formula, space group, case, theory, remark, theoretical band gap [eV], experiment
C2H3As, "Cmc21, no. 36", -, HSE12, -, 4.38, -
Pb5SnS5Se, Pm, -2% uniaxial strain along [100], GGA-PBEsol, -, 0.00, -
C9H10N3O9Sm, "P-1, no. 2", -, HSE, 4f levels left out, 4.28, -
Ge3AsTe4, "Imm2, no. 44", -, r2SCAN+rVV10, -, 0.00, -
ferroelastic K1.5Na0.5SeO4, -, -, HSE, -, 5.96, -
orthorhombic Pb2MnWO6, "Pnma, no. 62", -, r2SCAN+U, -, 2.31, -
ThTcI, "R-3m, no. 166", -, HSE, -, 0.00, -
LaYCN2O2, "P3m1, no. 156", -, GW (G0W0 from PBE), -, 5.10, -
RbBO2, "R-3c, no. 167", -, vdW-DF-cx, -, 4.23, -
Ag3RhHfO5, "C2/m, no. 12", -, r²SCAN, -, 1.52, -
LaPdMnGe2, "I-4m2, no. 119", pressure: 20 GPa, WC, -, 0.00, -
Ca2Cu5N3, "Amm2, no. 38", -, r²SCAN, -, 0.00, -
Rh3Sb, "I4/mmm, no. 139", -, HSE, -, 0.00, -
MnCo2Ge, Fm-3m, at 10 GPa, optB88-vdW+SOC, -, 0.00, "MnCo2Ge (L21 Heusler, Fm-3m) at ambient pressure: band gap 0 eV (metallic, no gap)"
antiperovskite Ca3NBi, -, pressure: 2 GPa, B3LYP, -, 1.55, -
Cd5S2Se2Te, I-4m2, -, r²SCAN, -, 0.93, -